Calculated properties

Measurements on MoSe0.5S1.5 (alloy, P63/mmc) find an optical gap of 1.79 eV (1 layer, photoluminescence).
Task: estimate the HSE06 result for a random substitutional alloy of Mo(Se$_{1-x}$S$_x$)$_2$ (x = 0.75) (space group P6$_3$/mmc).
Answer: calculated energy gap 1.5 eV